Calculated properties

## CsCl-type NiMn, +0.8% axial strain in the [110] direction
PBEsol results
V/N: 11.8 Å^3/atom
measured: unstrained NiMn (Pm-3m): volume 13.23 Å³/atom (diffraction)

## Li<sub>2</sub>CrPoO<sub>6</sub> (space group R3, No. 146)
r²SCAN results
convex hull distance ΔE<sub>hull</sub>: 177 meV atom⁻¹
cohesive energy of the solid: 4.24 eV per atom
volumetric mass density: 5.52 g/cc
heat of formation with spin-orbit effects included: -1.592 eV per atom

## VIrCo (space group P63/mmc), +1.5% biaxial strain in the (0001) plane, other dimensions held
MACE-MPA-0 (machine-learned potential) results
softest optical mode frequency at q = 0 (negative if unstable): 77.52 cm-1

## Sr<sub>4</sub>EuCl<sub>10</sub> (space group I4/mmm, No. 139)
r²SCAN+U results
mean local plus induced spin moment per Eu atom: 6.97 Bohr magnetons

## CuCrO2 (space group C2/m)
r²SCAN+U results
shortest Cu–O distance: 1.84 Å
shortest Cr–O distance: 1.99 Å

## amorphous In61Si21Ga11W7 oxide
r²SCAN+rVV10 results
remark: a learned potential made the glass
ion-clamped dielectric constant: 3.85
static dielectric constant: 13.4

## LaPd6Sb3 (space group P1)
r²SCAN results
worst-axis ρ<sub>0λ</sub>: 30.4 ×10⁻¹⁶ Ω m²

## CrV2S4 (space group C2/m), (110) surface, ending in S over V
r²SCAN results
specific surface energy: 0.93 J/m2

## Rb3GdBr2Cl4 (space group No. 5)
r²SCAN+rVV10 results
V/N: 39.6 Å^3/atom

## Pd2Pt7CuSb2 (space group Cmmm)
r²SCAN results
worst-axis ρ<sub>0λ</sub>: 20.2 ×10⁻¹⁶ Ω m²

## KMoSbO<sub>5</sub>(010) surface (space group P2<sub>1</sub>/c, No. 14)
r²SCAN+rVV10 results
specific surface energy: 0.48 J/m2

## LiScPdAl (space group F-43m)
r²SCAN results
CIE 1976 lightness: 72
CIELAB a*: 11
CIELAB b*: -7
metric chroma C*<sub>ab</sub>: 13